Calculated properties

crystal; space group; case; experiment; theory; remark; result
RbPdH2F8; P-1; -; -; DFT (r2SCAN); -; "dNN(H–F) 0.96 Å; dNN(Pd–F) 1.86 Å; dNN(Rb–F) 2.86 Å"
dicalcium aluminate (Ca2Al2O5); #69; substitutional Li on the Ca site; -; r²SCAN with HSE06 band edges; further charges may be stable; "number of singly occupied orbitals in the 0 charge state 1; number of singly occupied orbitals in the -1 charge state 0.00"
MgCd2O3; #36; -; -; hybrid DFT (HSE06); -; calculated energy gap 2.3 eV
ordered Hf0.25Zr0.5Ti0.25N; #10; -; -; DFT (r2SCAN); -; "hafnium 5d density of states at the Fermi energy per eV per hafnium atom 0.32; zirconium 4d density of states at the Fermi energy per eV per zirconium atom 0.48; titanium 3d density of states at the Fermi energy per eV per titanium atom 1.02; nitrogen 2p density of states at the Fermi energy per eV per nitrogen atom 0.11"
ScAgTl2F6; #87; -; -; r²SCAN-L; -; "calculated widest gap in the density of states around EF 2.928 eV; calculated energy separation between the highest filled and lowest empty states 2.928 eV"
MgHg4Se5; I-4m2; -; -; HSE06 with spin–orbit coupling; -; "undoped Seebeck coefficient at 300 K in the density-of-states scattering model -496 μV K⁻¹; undoped Seebeck coefficient at 600 K in the density-of-states scattering model -228 μV K⁻¹; undoped Seebeck coefficient at 900 K in the density-of-states scattering model -148 μV K⁻¹"
dititanium oxide (Ti2O); #63; -; -; DFT (r2SCAN); -; "elastic constant C11 377 GPa; elastic constant C12 138 GPa; elastic constant C13 74.7 GPa; elastic constant C22 371 GPa; elastic constant C23 115 GPa; elastic constant C33 302 GPa"
ordered Ge0.3125Si0.6875; #1; substitutional Sb on the Ge site, lattice site 1a (0.49 0.43 0.69), growth environment most favourable for its incorporation; -; r²SCAN with HSE06 band edges; further charges may be stable; "formation energy at the VBM for charge state +1 0.16 eV; formation energy at the VBM for charge state 0 1.21 eV"
ScAuGe; #186; -; -; r²SCAN with spin–orbit coupling; The undoped crystal's own electrons and holes change the coefficient by 10 μV/K or more up to 10²⁰ per cm³ at 300 K, up to 10²⁰ at 600 K and up to 10²⁰ at 900 K, and the second set's often at heavier doping and lower temperature too. Those values, of which some even have their sign reversed, hang on the overlap, and on giving electrons and holes the same relaxation time. r2SCAN can close a real gap. HSE06 gives these bands no gap; "undoped Seebeck coefficient at 300 K in the density-of-states scattering model 68 μV K⁻¹; undoped Seebeck coefficient at 600 K in the density-of-states scattering model 40 μV K⁻¹; undoped Seebeck coefficient at 900 K in the density-of-states scattering model 26 μV K⁻¹"
Zr11Pt4Zn9; #65; -; -; DFT (r2SCAN); -; "electronic density of states N(EF) with SO coupling 0.53 per eV per atom; atomisation energy per atom including spin-orbit effects 4.54 eV/atom"
film of cubic LiZn(111) on rhombohedral B(10-11); -; -; -; r²SCAN+rVV10 with HSE06 band edges; this method failed a lab check: a barrier's change between two metals on one substrate; "φBn 1.24 eV; φBp 0.81 eV"
NaAc2TaS6; #148; -; -; r²SCAN+rVV10; -; "average atomic basin volume of sodium from Bader analysis 7.8 Å³; average atomic basin volume of actinium from Bader analysis 25.5 Å³; average atomic basin volume of tantalum from Bader analysis 11.4 Å³; average atomic basin volume of sulfur from Bader analysis 27.9 Å³"
strontium zirconium oxide (SrZrO3); #127; -; SrZrO3 (Pnma): bulk modulus 157 GPa (powder, quoted from McKnight et al. and Knight and Bull); DFT (r2SCAN); -; "band gap pressure coefficient 12.4 meV/GPa; calculated band-gap deformation potential dE_g/d ln V -1.92 eV; calculated direct-gap volume deformation potential aV -0.25 eV; bulk modulus 155 GPa"
BaSrMgAs2; #36; electron transport; -; HSE06 with spin–orbit coupling; -; "peak τ-scaled power factor σS²/τ at 300 K under the constraint abs(S) ≥ 100 μV K⁻¹ 3.6 ×10¹⁰ W/(m K² s); peak τ-scaled power factor σS²/τ at 600 K under the constraint abs(S) ≥ 100 μV K⁻¹ 9.7 ×10¹⁰ W/(m K² s); peak τ-scaled power factor σS²/τ at 900 K under the constraint abs(S) ≥ 100 μV K⁻¹ 22 ×10¹⁰ W/(m K² s)"
La2Ir3AlSi4; P-4m2; -; -; DFT (r2SCAN); -; "magnitude of e²qQ/h at the Al site 5.50 MHz; frequency of the uppermost Al NQR line 1.65 MHz"
SrCrAsO6; #149; -; -; r²SCAN+U; -; "magnitude of e²qQ/h at the Cr site 37.2 MHz; frequency of the uppermost Cr NQR line 18.6 MHz; Vzz at the As nucleus 0.06 ×10²¹ V/m²; quadrupole asymmetry parameter for arsenic 0.00; magnitude of e²qQ/h at the As site 0.454 MHz; frequency of the uppermost As NQR line 0.227 MHz"
Cd2GeTe4; #82; -; -; DFT (PBEsol); -; E_f -0.2 eV/atom
Tl2ZnNiF6; #123; -; -; r²SCAN+U; -; "Vzz at the Ni nucleus 0.31 ×10²¹ V/m²; quadrupole asymmetry parameter for nickel 0.00; magnitude of e²qQ/h at the Ni site 1.23 MHz; frequency of the uppermost Ni NQR line 0.616 MHz"
Hf4RhZn; P4/mmm; -; -; DFT (r2SCAN); -; "volume-normalized absorption cross section of a small nanosphere in water (400–700 nm) 12 μm²/μm³; volume-normalized absorption cross section of a small nanosphere in water (700–1350 nm) 6.2 μm²/μm³"
La5Ag2C2; #55; -; -; DFT (r2SCAN); -; "magnetic polarization J 0.041 T; spin polarisation at the Fermi level 6 %"
Cu6Br5Cl; #156; -; -; r²SCAN with spin–orbit coupling; -; "valence-band spin splitting 10 meV; conduction-band spin splitting 0.00 meV; conduction-band spin-splitting constant α 0.05 eV Å"
GdPa2O6; Immm; -; -; DFT (r2SCAN); -; electronic density of states N(EF) with SO coupling 0.66 per eV per atom
Sr2Ca3P4; P21/c; -; -; DFT (r2SCAN); -; "G-modulus 34.4 GPa; Young's modulus E 84.5 GPa; Poisson's ratio ν 0.23; crystallographic density Dx 3.10 g/cm^3; bulk modulus 50.9 GPa; universal elastic anisotropy index 0.24"
Ca3Mg7Al2; #166; -; -; DFT (r2SCAN); -; "interband ε2 at 3 eV 5.9; interband ε2 at 5 eV 2.6"